Ta2Si in I4/mcm, +2% biaxial strain in the (110) plane by DFT (PBEsol) => resistivity ρ at 300 K 42 μΩ cm; vs observed: unstrained Ta2Si (C16, I4/mcm): resistivity 124 μΩ cm
trigonal intermetallic Ru2IrNi in P3m1, No. 156 by DFT (PBEsol) => resistivity ρ at 300 K 9 μΩ cm
YAlC in Cmcm by r2SCAN meta-GGA => resistivity ρ at 300 K 23 μΩ cm
hexagonal intermetallic RuAl in P-6m2, No. 187, with the lattice vectors of RuCu by r2SCAN meta-GGA => resistivity ρ at 300 K 11 μΩ cm; vs observed: unstrained RuAl (Pm-3m): resistivity 14.3 μΩ cm (polycrystal, 300 K, van der Pauw)
PdAg2S in Cmcm by DFT (PBEsol) => resistivity ρ at 300 K 41 μΩ cm
AlB2-type TiB2 in P6/mmm, No. 191 by r2SCAN meta-GGA => resistivity ρ at 300 K 7 μΩ cm; vs observed: resistivity 9 μΩ cm (298 K, probably sintered sample)
fcc Al, at a pressure of 3 GPa by r2SCAN meta-GGA => resistivity ρ at 300 K 2 μΩ cm; vs observed: Al (fcc, Fm-3m) at ambient pressure: resistivity 2.65 μΩ cm (300 K)
AlB2-type YB2 in P6/mmm, +1.5% biaxial strain in the (10-10) plane, other dimensions held by DFT (PBEsol) => resistivity ρ at 300 K 14 μΩ cm; vs observed: unstrained YB2 (P6/mmm): resistivity 39 μΩ cm (300 K)
tetragonal intermetallic MgIr4Al3 in I4/mmm, No. 139 by r2SCAN meta-GGA => resistivity ρ at 300 K 2 μΩ cm
hcp Sc by DFT (PBEsol) => resistivity ρ at 300 K 41 μΩ cm; vs observed: resistivity 61 μΩ cm (hexagonal close packed, 293 K)
body-centered cubic Ta, ε_biax = +0.75% in the (001) plane by r2SCAN meta-GGA => resistivity ρ at 300 K 15 μΩ cm; vs observed: unstrained Ta (Im-3m): resistivity 12.4 μΩ cm (bulk)
orthorhombic Ba3Al2Ge2 (barium aluminum germanide) in Immm, No. 71 by DFT (PBEsol) => resistivity ρ at 300 K 103 μΩ cm
Zr2TaNbN4 in P-6m2 by DFT (PBEsol) => resistivity ρ at 300 K 24 μΩ cm
hcp Hf in P6_3/mmc, No. 194, ε_biax = -1% in the (0001) plane by DFT (PBEsol) => resistivity ρ at 300 K 30 μΩ cm; vs observed: unstrained Hf (P63/mmc): resistivity 33.7 μΩ cm (298 K)
LiMgNiIn in F-43m by r2SCAN meta-GGA => resistivity ρ at 300 K 6 μΩ cm
AlB2-type HfB2 in P6/mmm, No. 191, uniaxially strained by -0.8% along [0001] by DFT (PBEsol) => resistivity ρ at 300 K 5 μΩ cm; vs observed: unstrained HfB2 (P6/mmm): resistivity 8.8 μΩ cm (293 K)
CrB-type NbB in Cmcm, +1% uniaxial strain along [010], other dimensions held by DFT (PBEsol) => resistivity ρ at 300 K 9 μΩ cm; vs observed: unstrained NbB (Cmcm): resistivity 64.5 μΩ cm (293 K, compiled value from a 1956 measurement)
L12 ScAl3 in Pm-3m by DFT (PBEsol) => resistivity ρ at 300 K 6 μΩ cm
orthorhombic intermetallic SrIrSn2 in Cmcm, No. 63 by r2SCAN meta-GGA => resistivity ρ at 300 K 25 μΩ cm
hexagonal PtSn by DFT (PBEsol) => resistivity ρ at 300 K 8 μΩ cm
tetragonal intermetallic TaVW2 in P4/mmm, No. 123 by DFT (PBEsol) => resistivity ρ at 300 K 6 μΩ cm
Ag in Fm-3m by DFT (PBEsol) => resistivity ρ at 300 K 2 μΩ cm; vs observed: resistivity 1.6 μΩ cm (fcc, 293 K)
tetragonal intermetallic NbRuPtIr in P4mm, No. 99 by r2SCAN meta-GGA => resistivity ρ at 300 K 17 μΩ cm
hexagonal close-packed Zn by DFT (PBEsol) => resistivity ρ at 300 K 6 μΩ cm; vs observed: resistivity 6 μΩ cm (hexagonal, 298 K)